In the lab, unstrained TiPd3 (Pm-3m) shows a volume of 13.94 Å³/atom (diffraction). At the r2SCAN level, L12 TiPd<sub>3</sub> (biaxial ε<sub>∥</sub> = -3%, (111) plane) shows a cell volume per atom of 14 Å³ per atom. According to r2SCAN, cubic TaMn<sub>4</sub>Ir (F-43m) has a cell volume per atom of 14 Å³ per atom. According to MACE-MPA-0+D3(BJ) (machine-learned potential), trigonal InGa<sub>5</sub>As<sub>6</sub> (P3m1) has a cell volume per atom of 24 Å³ per atom. According to r2SCAN+U, monoclinic CuCr<sub>3</sub>(PO<sub>4</sub>)<sub>4</sub> (Pm) has a cell volume per atom of 11 Å³ per atom. According to r2SCAN+U, monoclinic NbV<sub>3</sub>O<sub>8</sub> (Cm) has a cell volume per atom of 12 Å³ per atom. According to HSE06, trigonal CaCd<sub>3</sub>Se<sub>2</sub>Te<sub>2</sub> (P3m1) has a cell volume per atom of 34 Å³ per atom. According to r2SCAN, orthorhombic UOsB<sub>4</sub> (Cmmm) has a cell volume per atom of 10 Å³ per atom. According to PET-MAD-S 1.6 (machine-learned potential), hexagonal Ba<sub>2</sub>CuAgSb<sub>2</sub> (P-6m2) has a cell volume per atom of 31 Å³ per atom. At the HSE06 level, monoclinic Sc<sub>2</sub>GeTe<sub>4</sub> (C2/m) shows a cell volume per atom of 30 Å³ per atom. According to HSE06, P2O2Te (I4/mmm) has a cell volume per atom of 14 Å³ per atom. According to r2SCAN+rVV10, Cs2AgAt5 (Fmmm) has a cell volume per atom of 49 Å³ per atom. At the r2SCAN level, orthorhombic CuRhSiS<sub>4</sub> (Imma) shows a cell volume per atom of 16 Å³ per atom. At the r2SCAN level, LiNbO3-type ZnSnO<sub>3</sub> shows a cell volume per atom of 11 Å³ per atom. According to r2SCAN, orthorhombic La<sub>2</sub>CoSn<sub>4</sub> (Amm2) has a cell volume per atom of 27 Å³ per atom. At the r2SCAN level, RhPd6Ag (P4/mmm) shows a cell volume per atom of 15 Å³ per atom. According to r2SCAN, V2Pd8Sn (C2/m) has a cell volume per atom of 15 Å³ per atom. According to r2SCAN+D3(BJ), rhombohedral BiZnPTe (R-3m) (biaxial ε<sub>∥</sub> = +0.5%, (0001) plane) has a cell volume per atom of 26 Å³ per atom. According to r2SCAN, tetragonal Nb<sub>8</sub>AlGaGe<sub>2</sub> (P422) has a cell volume per atom of 17 Å³ per atom. At the r2SCAN level, tetragonal Li<sub>2</sub>InGaSe<sub>4</sub> (I-42m) shows a cell volume per atom of 25 Å³ per atom. According to HSE06+D3, In2TeSe (Cm) has a cell volume per atom of 31 Å³ per atom. At the PBEsol level, trigonal SrReTeO<sub>6</sub> (P312) shows a cell volume per atom of 15 Å³ per atom. At the r2SCAN level, Ga4BAs4Sb (R3m) shows a cell volume per atom of 22 Å³ per atom. According to PET-OMAD-S (machine-learned potential), orthorhombic SnSi<sub>5</sub> (Imm2) has a cell volume per atom of 22 Å³ per atom. At the r2SCAN level, rhombohedral MnScTi<sub>2</sub>O<sub>6</sub> (R3) shows a cell volume per atom of 11 Å³ per atom. According to CHGNet 0.3.0 (machine-learned potential), monoclinic FeCo<sub>4</sub>Cu<sub>8</sub> (C2/m) (under an applied pressure of 8 GPa) has a cell volume per atom of 11 Å³ per atom. According to r2SCAN, orthorhombic ScZnGaSi (Pmmm) has a cell volume per atom of 16 Å³ per atom. As measured, C10H10Cl2HgN6O2 (P-1) at ambient pressure has a volume of 11.54 Å³/atom (298 K, diffraction). At the r2SCAN+D3(BJ) level, triclinic C<sub>10</sub>H<sub>10</sub>Cl<sub>2</sub>HgN<sub>6</sub>O<sub>2</sub> (P-1) (under an applied pressure of 1.5 GPa) shows a cell volume per atom of 10 Å³ per atom. At the r2SCAN level, orthorhombic NbFeP (Pnma) shows a cell volume per atom of 13 Å³ per atom. According to r2SCAN, Ca3Mn4Ge4 (I-43m) has a cell volume per atom of 21 Å³ per atom. According to HSE06, orthorhombic BaCdCu<sub>2</sub>Zn (F222) has a cell volume per atom of 23 Å³ per atom. According to r2SCAN, monoclinic LaY<sub>2</sub>Ta<sub>3</sub>O<sub>12</sub> (C2/c) has a cell volume per atom of 13 Å³ per atom. According to r2SCAN, MnPdPt2 (P4/mmm) has a cell volume per atom of 15 Å³ per atom.